* Mg₂PN₃ in Cmc2₁: r²SCAN shifted to the HSE06 gap refractive index na at 589 nm 2.00, n (E ∥ b, λ = 589 nm) 1.98, refractive index n in the crystallographic c direction at λ = 589 nm 1.99
* CdIn4P4S in R3m, holes: HSE06+SOC 900 K Seebeck coefficient when doped to 1e+18 carriers per cubic centimeter 620 μV K⁻¹, 900 K Seebeck coefficient when doped to 1e+19 carriers per cubic centimeter 423 μV K⁻¹, 900 K Seebeck coefficient when doped to 1e+20 carriers per cubic centimeter 233 μV K⁻¹, 900 K Seebeck coefficient when doped to 1e+21 carriers per cubic centimeter 94 μV K⁻¹
* Pb2Sn2Se2TeS in Cm, +1.6% uniaxial strain along [010]: DFT-PBEsol volume 27.9 Å³ per atom
* Fe₈Co in I4/mmm, (301) slab: DFT-r2SCAN E_surf 2.58 J/m^2
* Rh₂O₃ in Pbcn, N incorporated on the O sublattice (N_O), 8d site (0.15, 0.11, 0.39), growth conditions most favorable to the defect: r²SCAN with HSE06 band edges charge-state -1 formation energy (EF at the VB maximum) 3.05 eV
* ZrTaSeTe₃ in P3m1: r²SCAN+D3(BJ) a-axis length 3.786 Å, c-axis lattice parameter 13.31 Å, D_calc 7.376 g/cm^3, mean distance to the closest neighbouring atom 2.774 Å, shortest Zr nearest-neighbour distance 2.669 Å, longest center-to-vertex distance in the Zr coordination polyhedron 2.891 Å
* Nb2Au in I4/mcm: DFT-r2SCAN N(E) within ~0.2 eV of EF 0.885 states/eV per atom, free-carrier plasma energy averaged over all directions 3.782 eV, bare in-plane plasma frequency ωp,ab 3.627 eV, Drude plasma energy ħω_p along the c axis 4.074 eV, ⟨ρλ⟩ (orientational average) 13.26 10⁻¹⁶ Ω m², in-plane ρλ product 14.26 10⁻¹⁶ Ω m²
* C54 TiSi₂, +2% isotropic strain within the (010) plane: MACE-MPA-0 (machine-learned potential) volume 14.5 Å³ per atom [observed: unstrained TiSi2 (Fddd): volume = 14.14 Å³/atom (diffraction)]
* BaHf₂O₅ in C2/m: DFT-r2SCAN K0 131 GPa
* SrCu₂O₂ in I4₁/amd, uniaxially strained by +2% along [001]: DFT-HSE06 calculated Eg^dir 3.138 eV [observed: SrCu2O2 (I41/amd): band gap = 3.2 eV (p-type)]
* ScPtIn in P-62m: DFT-r2SCAN rate of change of the top mode's frequency with pressure 2.9 cm-1/GPa, mode Grüneisen parameter γ(ω_max) 1.52, lowest mode Grüneisen constant from 50 cm-1 upwards 1.0, bulk modulus (K) 117 GPa
* Mg₅Sn₂Si₂ in Cmce: DFT-r2SCAN resistivity–mean free path product along the worst axis 430 ×10⁻¹⁶ Ω m²
* In₂Ga₂BAs₅ in I-4m2, uniaxially strained by +4.5% along [110]: DFT-r2SCAN (remark: without LO-TO splitting) highest phonon wavenumber at q = 0 (without LO–TO splitting) 526 cm-1
* langasite-type La₃Ga₅ZrO₁₄: DFT-r2SCAN K/μ 2.81, longitudinal sound velocity 5.84 km s⁻¹, transverse speed of sound 2.87 km s⁻¹, Debye sound velocity vD 3.22 km s⁻¹, Debye temperature 403 K, κL,min 1.1 W/mK
* amorphous Al₂O₃/TiO₂-doped SiO₂ (17 mol% Al₂O₃ and 7 mol% TiO₂): a learned potential mass density ρm 2.354 g/cm^3, number density 69.042 atoms/nm³, mean cation co-ordination number 4.095
* RbCdBiBr3Cl3 in P1: DFT-HSE06 lowest zone-centre optic mode frequency (negative when imaginary) 29.32 cm-1
* BaLaAuSi₃ in Fmmm: DFT-r2SCAN ⟨V_Bader⟩(Ba) 25.4 Å3, ⟨V_Bader⟩(La) 24.3 Å3, ⟨V_Bader⟩(Au) 28.2 Å3, ⟨V_Bader⟩(Si) 22.3 Å3
* In2BiTe in Cmcm, (001) surface, 12.3 Å film: DFT-PBEsol (remark: doubtful) N(E) within ~0.2 eV of EF 0.306 states/eV per atom
* AlN in Fm-3m, interstitial Al (Alᵢ): r²SCAN with HSE06 band edges (remark: further charges may be stable) photoluminescence linewidth at 300 K for recombination of a valence-band hole with the defect in charge state +2 0.81 eV
* K3VBr6 in R-3c, at 300 K: r²SCAN+U+rVV10 wavenumber below which vibrational modes carry 50% of the heat current 22 cm-1, wavenumber below which vibrational modes carry 90% of the heat current 69 cm-1
* SrFeRhAs₂ in C2: vdW-DF-cx (remark: doubtful: it includes the strain energy of another functional's geometry) relative energy vs. I-4m2 ordering -28.71 meV per atom
* La4Al5Br2 in Cmmm: DFT-r2SCAN partial DOS of La 5d states at EF per eV and La atom 0.76, partial DOS of La 4f states at EF per eV and La atom 0.058, partial DOS of Al 3p states at EF per eV and Al atom 0.20, partial DOS of Br 4p states at EF per eV and Br atom 0.035
* EuCrO3 in Pnma: r²SCAN+U volume 11.2 Å³ per atom
* alpha-OsP₄ in P2₁/c: DFT-r2SCAN K/μ 1.42, longitudinal sound velocity 7.15 km s⁻¹, transverse speed of sound 4.31 km s⁻¹, Debye sound velocity vD 4.76 km s⁻¹, Debye temperature 569 K, κL,min 1.4 W/mK
* α-quartz SiO₂ in P3₂21, defect pair of S incorporated on the O sublattice and Sn incorporated on the Si sublattice (S_O–Sn_Si): DFT-HSE06 metastable double donor level (+1/+2) above Ev 0.76 eV, metastable double donor level (+1/+2) below Ec 7.02 eV
* Cd₄HgSSe₄ in R3m, +0.8% isotropic strain within the (0001) plane: Stillinger-Weber (force field) lowest zone-centre optic mode frequency (negative when imaginary) 36.71 cm-1
* Mn2Rh in Cmcm: r²SCAN+SOC magnetocrystalline anisotropy coefficient 0.23 MJ/m³
* ilmenite-type CuVO₃ in R-3, Sb incorporated on the Cu sublattice (Sb_Cu), 1/8 substitution: DFT-r2SCAN total spin moment per cell 2 Bohr magnetons
* Fe₃Ni₆Ir in P2₁/m: DFT-r2SCAN plasma frequency 3.74 eV, r.m.s. Fermi speed 2.95 ×10⁵ m/s, ρ0λ product 16.0 ×10⁻¹⁶ Ω m², ħω_p,min 3.50 eV, largest principal plasma frequency 4.00 eV, resistivity–mean free path product along the best axis 13.1 ×10⁻¹⁶ Ω m²
* LaAg₂Au₄ in I4/mmm: DFT-r2SCAN D(EF) with spin-orbit interaction 0.52 per eV per atom
* LaCo₂ in P6/mmm, (11-20) slab, 9.7 Å thick film: DFT-PBEsol N(E) within ~0.2 eV of EF 1.218 states/eV per atom, spin polarization ratio near the Fermi energy -50.42 %, largest atomic spin magnetic moment 1.179 Bohr magnetons
* ordered ZrS₀.₅Se₁.₅ in Pmn2₁, atomically thin sheet, 1-layer: r²SCAN+rVV10 cleaving energy 0.28 J/m^2